1. Lu2ZrF10 (P21): r²SCAN formation energy -4.21 eV per atom
2. trigonal Cr₂Se₂BrCl (P3m1): r2SCAN+rVV10 density 4.72 g/cm³, energy above competing phases 3 meV/atom, cohesive energy 3.68 eV/atom
3. rhombohedral NaSnS₂ (R3̄m): r2SCAN, from the optical spectrum plasma energy of the free electrons 3.06 eV
4. boron-doped silicon with a dopant concentration of 10^20.7 cm⁻³, grown at 900 °C under a hydrogen partial pressure of 10^−2.5 bar and subsequently annealed at 400 °C: our DFT code (r2SCAN) log10 of the holes per cm³ 20.69, supersaturation 0.530 eV
5. monoclinic Fe₃CoNi₈ (P2/m), +1.5% uniaxial strain along [001]: PBE density of states within about 0.4 eV of the Fermi level 0.823 states/eV per atom, spin polarisation near the Fermi level -56.27 %, largest spin moment on one atom 2.900 μB, energy relative to the unstrained cell 1.570 meV/atom, uniaxial stress, positive in tension 3.029 GPa
6. triclinic CrV₂O₇ (P1̄): r²SCAN theoretical band gap 0.05 eV
7. tetragonal ordered GaP₀.₅As₀.₅ (P4̄m2), on the lattice of Al2PAs: HSE06@PBE theoretical band gap 1.83 eV; vs observed: unstrained GaP0.5As0.5 (alloy, F-43m): band gap 2.0 eV (300 K)
8. CaCl2 (Fd-3m): LDA volume 28.4 Å³ per atom; vs observed: CaCl2 (Pnnm): volume 28.09 Å³/atom (diffraction)
9. rhombohedral Ni₃V₂O₈ (R3̄m), transition: Curie: r2SCAN+U fit to orders Curie-Weiss temperature by the fit to orders -11 K; vs observed: Ni3V2O8 (kagomé staircase, Cmce): Curie-Weiss temperature -30 K
10. tetragonal Rb₂NaLiO₂ (P4/nmm): r²SCAN shear modulus 18 GPa, Young's modulus 45 GPa
11. cubic antiperovskite K₃OI, at 4 GPa: r²SCAN hole mass (harmonic mean over directions) 1.251 m_e
12. monoclinic LiCa₂SiN₃ (C2/c): a learned potential, harmonic, on a structure that the potential relaxed and DFT didn't lowest optical phonon at Γ (negative if imaginary) by a learned potential 61 cm⁻¹, highest phonon at Γ without the LO shift by a learned potential 909 cm⁻¹, lowest phonon among the waves that double the cell (negative if imaginary) by a learned potential 43 cm⁻¹, most imaginary phonon (negative, or 0 if there is none) by a learned potential 0 cm⁻¹, top of the phonon spectrum by a learned potential 1012 cm⁻¹, mean phonon frequency by a learned potential 399 cm⁻¹
13. orthorhombic Cs₂Po (Pnma): r2SCAN+rVV10 density 5.16 g/cm³, energy above competing phases -132 meV/atom, cohesive energy 2.47 eV/atom
14. hexagonal RuMo₃N₄ (P6̄m2): r²SCAN density of states within about 0.2 eV of the Fermi level 0.517 states/eV per atom
15. orthorhombic HfAsTe (Immm): r2SCAN+D4 volume 22.3 Å³ per atom
16. body-centered cubic Rb: PBEsol volume 86.2 Å³ per atom; vs observed: volume 88.37 Å³/atom (77 K, diffraction)
17. trigonal Gd₂O₂Se (P3̄m1): HSE06 theoretical least direct gap 3.33 eV, density 7.83 g/cm³; vs observed: band gap 3.6 eV (powder)
18. rhombohedral AgCd(NO₂)₃ (R3): r²SCAN density 3.58 g/cm³, cohesive energy 3.51 eV/atom
19. lithium–oxygen pair in a film of Ga₂₁In₁₅N₃₆ that is 8 nm thick: VASP (PBE) level above the valence edge 0.1761 eV, log10 of the SRH lifetime -5.05 s, log10 of the internal quantum efficiency at 10 A/cm² 1.90 %
20. Ac2PI (R-3m), wavelength: 633, thickness: 10: r2SCAN, for the best-conducting or the mean polarisation energy of the lowest plasmon for the best-conducting or the mean polarisation 11.38 eV
21. rhombohedral TiMnCoSn (R3̄m), double counting: fixed, kelvin: 600: PBEsol+DMFT at 600 K with a fixed double counting magnetic ions' share of the states at the poorer edge of the gap by DMFT, taken as 0 if there is no gap or a wide band sets it 0.0 %
22. monoclinic OsPS (P2₁/c): HSE06 theoretical band gap 1.68 eV
23. tetragonal Li₂V₄O₉ (P4/n): a learned potential, on a structure that the potential relaxed and DFT didn't volume by a learned potential, on a structure that it relaxed and DFT didn't 15.44 Å³ per atom, formation energy by a learned potential, on a structure that it relaxed and DFT didn't -2.467 eV per atom, energy above rivals by a learned potential, on a structure that it relaxed and DFT didn't 50 meV per atom
24. rhombohedral AgPb₃SbTe₅ (R3m): r2SCAN+rVV10 density 7.80 g/cm³, energy above competing phases 27 meV/atom, cohesive energy 3.09 eV/atom
25. trigonal BeZn₂Cu₃ (P3̄m1): LAK (remark: doubtful: it includes the strain energy of another functional's geometry) energy of mixing from BeCu and ZnCu in the Pm-3m structure 55.24 meV/atom
26. CeAuSb (P63/mmc): r²SCAN density 9.61 g/cm³, energy above competing phases 1 meV/atom, cohesive energy 4.33 eV/atom, states at Fermi level 0.24 per eV per atom
27. orthorhombic CdAlF₅ (Immm): r2SCAN+rVV10 lowest optical vibration at Γ -45 cm⁻¹, highest vibration at Γ, with the longitudinal shift 790 cm⁻¹
28. Ti9In3H2 (R-3m): r²SCAN density 5.96 g/cm³, energy above competing phases 18 meV/atom, cohesive energy 4.13 eV/atom, states at Fermi level 0.88 per eV per atom
29. RuOsBeO (Pmc21): r²SCAN theoretical band gap 0.00 eV
30. monoclinic ZnBe₄O₅ (P2₁): HSE06 theoretical band gap 6.86 eV
31. trigonal ordered Ga₀.₅Al₀.₅P (P3m1): PBEsol volume 20.3 Å³ per atom
32. monoclinic Os₃Sb₂As₄ (P2₁/c), no spin: r²SCAN density 11.06 g/cm³, cohesive energy 4.72 eV/atom